First-principles data

Formula	Space group	System	experimental value	Functional	Remark	Result
trigonal Sm2O3	P-3m1	evaluated at temperature T = 600 K	-	r²SCAN	-	frequency below which heat is carried in 100 nm grains (50%) 87 cm-1; frequency below which heat is carried in 100 nm grains (90%) 375 cm-1
rhombohedral ordered In0.25Ga0.75P0.75Sb0.25	R3m	+1% biaxial strain in (0001), no Poisson relaxation	-	SevenNet-0 (machine-learned potential)	-	lowest optical phonon at the zone centre (negative if imaginary) 36.69 cm⁻¹
rhombohedral Hf3NbFe8	R3m	-	-	r²SCAN	-	resistivity times mean free path along worst axis 16.6 ×10⁻¹⁶ Ω m²; spin polarisation of current 9 %
P-31m BaSb2O6(10-12) covered by Fd-3m ZrMo2(100)	-	-	-	r2SCAN+rVV10 with HSE06 band edges	this method failed a lab check: a barrier's change between two metals on one substrate	electron barrier 0.359 eV; hole barrier 4.51 eV
orthorhombic TiGe2N4	Imma	-	-	r²SCAN	-	shear modulus 153 GPa; Young's modulus 379 GPa
tetragonal MgPd2Bi	P4/mmm	-	-	r²SCAN	-	interband ε2 (3 eV) 11; interband ε2 (5 eV) 6.6
tetragonal KAuSe2	P4/mbm	-	-	GGA-PBEsol	-	lowest optical phonon at the zone centre (negative if imaginary) 21.51 cm⁻¹; mean lattice thermal conductivity at 300 K 2.256 W/(m K); lattice thermal conductivity across the c axis at 300 K 0.535 W/(m K); lattice thermal conductivity along the c axis at 300 K 5.698 W/(m K); mean lattice thermal conductivity at 300 K with a single isotope of each element 2.277 W/(m K)
orthorhombic Cu2HgGeTe2S2	Fmm2	p-type conduction	-	r2SCAN+SOC	The undoped crystal's own electrons and holes change the coefficient by 10 μV/K or more up to 10²⁰ per cm³ at 300 K, up to 10²⁰ at 600 K and up to 10²¹ at 900 K, and the second set's often at heavier doping and lower temperature too. Those values, of which some even have their sign reversed, hang on the overlap, and on giving electrons and holes the same relaxation time. r2SCAN can close a real gap. HSE06 gives these bands a gap of 0.40 eV	highest power factor over relaxation time (with a coefficient of at least 100 microvolt per K, 300 K) 13 ×10¹⁰ W/(m K² s)
VRh5Ir6	Immm	-	-	r²SCAN	-	field gradient Vzz (V) 0.57 ×10²¹ V/m²; field gradient's asymmetry (V) 0.25; quadrupole coupling size (V) 0.718 MHz; highest NQR line (V) 0.153 MHz
monoclinic TmCrCl6	C2	-	-	HSE	4f levels left out	calculated least direct gap 4.16 eV
Ti2MoCu6	P6/mmm	-	-	optB88-vdW	doubtful: it includes the strain energy of another functional's geometry	formation energy -0.02 eV per atom
trigonal ordered In0.5Al0.5P	P3m1	-0.75% axial strain in the [0001] direction	In0.5Al0.5P (alloy, F-43m): smallest direct gap 2.69 eV (film, 5 K)	HSE	-	calculated smallest direct gap 2.449 eV
monoclinic Ti2Si2O7	C2/m	(001) facet, terminated by Si over O, from the bulk band edges	-	HSE	-	surface electron affinity 2.57 eV
orthorhombic Cu2CdGeS4	-	gap: HSE06, wavelength: 589, thickness: 500	-	r2SCAN with independent particles and HSE06's gap, where absorption reaches 1 per μm	-	photon energy at which absorption reaches 1 per μm 1.83 eV
tetragonal La2RuGa2Ge4	I4/mmm	-	-	r²SCAN	metallic, and in good metals electrons carry most of the heat	bulk over shear modulus 2.10; longitudinal sound speed 4.54 km/s; transverse sound speed 2.45 km/s; mean sound speed 2.74 km/s; Debye temperature 300 K; minimum lattice thermal conductivity 0.71 W/(m K)
orthorhombic C12H8N4O	Fdd2	-	-	r2SCAN+rVV10	-	mean Bader charge (C) 0.28 e; mean Bader charge (H) 0.08 e; mean Bader charge (O) -0.36 e; mean Bader charge (N) -0.91 e
cordierite (Mg2Al4Si5O18)	-	substitutional Be on the Al site, lattice site 8k, frac. coords. 0.25 0.25 0.25, growth environment most conducive to this defect	-	r2SCAN with HSE06 band edges	further charges may be stable	formation energy with Fermi level at valence band top (charge 0) 1.44 eV; formation energy with Fermi level at valence band top (charge -1) 3.69 eV
hexagonal La2O3	P-3m1	V_La-mediated Ga_La diffusion, triply negative	-	r²SCAN	-	migration barrier (within the (0 0 1) plane) 1.49 eV; top of the highest hop in which the guest moves 1.20 eV; upper bound on the migration barrier (in all three dimensions) 1.97 eV
rhombohedral PdSiF6	R-3	-	-	r²SCAN	-	effective density of valence states at 300 K 1.9e+21 per cm³; distance to the next valence band of its spin 0.00 eV; distance to the valence top of the other spin 0.07 eV
orthorhombic AuSnTe	Pca21	-	-	r2SCAN+rVV10	-	states at the Fermi level 0.46 per eV per atom
cubic AuSbF6	Fm-3m	electrons as charge carriers	-	HSE06+SOC	-	Seebeck coefficient at 900 K (doping 1e+18 per cm³) -547 μV/K; Seebeck coefficient at 900 K (doping 1e+19 per cm³) -350 μV/K; Seebeck coefficient at 900 K (doping 1e+20 per cm³) -166 μV/K
HfMn2Si2	I4/mmm	-	-	r²SCAN	-	magnetisation 0.71 T; spin polarisation at Fermi level -10 %
monoclinic Bi3SbS6	P21/m	electrons as charge carriers	-	HSE06+SOC	-	Seebeck coefficient at 300 K (doping 1e+18 per cm³) -452 μV/K; Seebeck coefficient at 300 K (doping 1e+19 per cm³) -259 μV/K; Seebeck coefficient at 300 K (doping 1e+20 per cm³) -92 μV/K; Seebeck coefficient at 300 K (doping 1e+21 per cm³) -32 μV/K
orthorhombic Y2NiAlGe5	Amm2	-	-	r2SCAN with the coupling to phonons	-	Sommerfeld coefficient γ in r2SCAN, with any correction for spin-orbit coupling 12.92 mJ/(mol K²)